{"formula": "CsRb2MnBr5", "sg": "No. 140", "xc": "r²SCAN+U+rVV10", "energy above hull [meV/atom]": 7, "density [g/cm³]": 3.94}
{"formula": "Fr2NaAl3F12", "sg": "No. 166", "xc": "r2SCAN", "mean electron mass [m_e]": 0.46}
{"formula": "Ag2HgGeSeS3", "sg": "No. 8", "case": "Se vacancy (VSe)", "xc": "HSE06", "remark": "further charges may be stable", "transition level above valence band (+2/0) [eV]": 0.58, "transition level below conduction band (+2/0) [eV]": 0.47}
{"formula": "BiSbAs2", "sg": "No. 160", "xc": "HSE06+D3(BJ)", "density of states within about 0.2 eV of the Fermi level [states/eV per atom]": 0.137, "shear modulus (Hill average) [GPa]": 24.30, "Young's modulus (Hill average) [GPa]": 60.72, "elastic constant C11 [GPa]": 93.15, "elastic constant C12 [GPa]": 29.15, "elastic constant C13 [GPa]": 18.76}
{"formula": "Tl2CdSnSe4", "sg": "No. 121", "case": "cell and ions relaxed in r2SCAN+rVV10", "xc": "TASK", "calculated band gap [eV]": 1.8, "measured": "band gap = 1.39 eV (optical)"}
{"formula": "Ti0.5Zr0.32La0.18O1.91 glass", "xc": "r²SCAN+rVV10", "remark": "a learned potential made the glass", "Cahill-Pohl minimum thermal conductivity at 300 K [W/(m K)]": 1.0, "Cahill-Pohl minimum thermal conductivity at high temperature [W/(m K)]": 1.2, "longitudinal speed of sound [km/s]": 5.77, "transverse speed of sound [km/s]": 2.98}
{"formula": "cubic boron arsenide", "case": "evaluated at temperature T = 300 K", "xc": "r2SCAN", "frequency below which heat is carried (50%) [cm-1]": 185, "frequency below which heat is carried (90%) [cm-1]": 250}
{"formula": "Sr2AlS3", "sg": "No. 26", "xc": "r2SCAN", "volume [Å³/atom]": 26}